## BaHfN2 (space group P4/nmm)
r2SCAN meta-GGA results
vibrational free energy (50 K): 52 meV/atom
vibrational free energy (100 K): 49 meV/atom
vibrational free energy (200 K): 34 meV/atom
vibrational free energy (298 K): 10 meV/atom
vibrational free energy (600 K): -101 meV/atom
vibrational free energy (1000 K): -306 meV/atom

## Zr5CN4 (space group P-6m2)
vdW-DF-cx results
density of states within about 0.2 eV of the Fermi level: 0.642 states/eV per atom

## VKCs2I6 (space group C2/m)
HSE06 hybrid DFT results
theoretical least direct gap: 1.96 eV
theoretical band gap with spin-orbit coupling: 1.83 eV

## In2Sr2BaO6 (space group I4/mmm)
r2SCAN meta-GGA results
energy above hull: 86 meV/atom
cohesive energy: 4.89 eV/atom
density: 5.84 g/cm³

## InZn2Ba2 (space group Cmmm)
r2SCAN meta-GGA results
mean Bader charge (Ba): 1.15 e
mean Bader charge (Zn): -0.60 e
mean Bader charge (In): -1.09 e

## SrOHI (space group C2/m)
r2SCAN meta-GGA results
field gradient Vzz (I): 4.65 ×10²¹ V/m²
field gradient's asymmetry (I): 0.82
quadrupole coupling size (I): 77.4 MHz
highest NQR line (I): 21.1 MHz

## Ta5Sr2O9 (space group P4/mmm)
r2SCAN meta-GGA results
reflectance (450 nm): 30 %
reflectance (550 nm): 25 %
reflectance (633 nm): 34 %
reflectance (650 nm): 35 %

## Ca4Sb2N (space group I4/mmm)
r2SCAN+rVV10 results
field gradient Vzz (Sb): -1.36 ×10²¹ V/m²
field gradient's asymmetry (Sb): 0.00
quadrupole coupling size (Sb): 17.8 MHz
highest NQR line (Sb): 5.34 MHz
field gradient Vzz (N): 1.36 ×10²¹ V/m²
field gradient's asymmetry (N): 0.00

## SnEu2LaN (space group P4/mmm)
r2SCAN+rVV10 results
quadrupole coupling size (N): 0.614 MHz
highest NQR line (N): 0.461 MHz

## InAgNa2Br6 (space group R3)
r2SCAN+rVV10 results
volume: 28 Å³/atom

## SnFeZnF6 (space group C2)
r2SCAN+U results
electron density of states mass: 0.39 m_e
effective density of conduction states at 300 K: 6e+18 per cm³
distance to the next conduction band of its spin: 2.03 eV
distance to the conduction bottom of the other spin: 0.11 eV
hole mass: 36 m_e
hole density of states mass: 10 m_e

## In2CaF8 (space group C2/m), Zr-on-In substitution
r2SCAN with HSE06 band edges results
remark: further charges may be stable
zero phonon line (hole capture at charge 0): 5.51 eV
relaxation energy (hole capture at charge 0): 2.31 eV
mean phonon energy (hole capture at charge 0): 42 meV
lower bound on the Huang Rhys factor (hole capture at charge 0): 54.6
classical barrier to nonradiative capture (hole capture at charge 0): 1.10 eV
emission peak if radiative (hole capture at charge 0): 3.19 eV

## Ba3Ge2Si2 (space group Immm), 4.5 GPa
r2SCAN meta-GGA results
longest distance from Si to its first shell of neighbours: 2.426 Å
change in volume: -8.613 %

## InTiHf2C (space group P4/mmm)
r2SCAN meta-GGA results
remark: metallic, and in good metals electrons carry most of the heat
bulk over shear modulus: 1.75
longitudinal sound speed: 5.08 km/s
transverse sound speed: 2.89 km/s
mean sound speed: 3.21 km/s
Debye temperature: 370 K
minimum lattice thermal conductivity: 0.90 W/(m K)

## BiSc2Te (space group R3m)
r2SCAN+rVV10 results
reflectance (450 nm): 37 %
reflectance (550 nm): 40 %
reflectance (633 nm): 42 %
reflectance (650 nm): 42 %

## IrS2 (space group Pnma)
HSE06 hybrid DFT results
lattice constant a: 19.759 Å
lattice constant b: 3.565 Å
lattice constant c: 5.618 Å
experiment: a = 19.791, b = 3.567, c = 5.624 Å (diffraction, on the paper's own axes)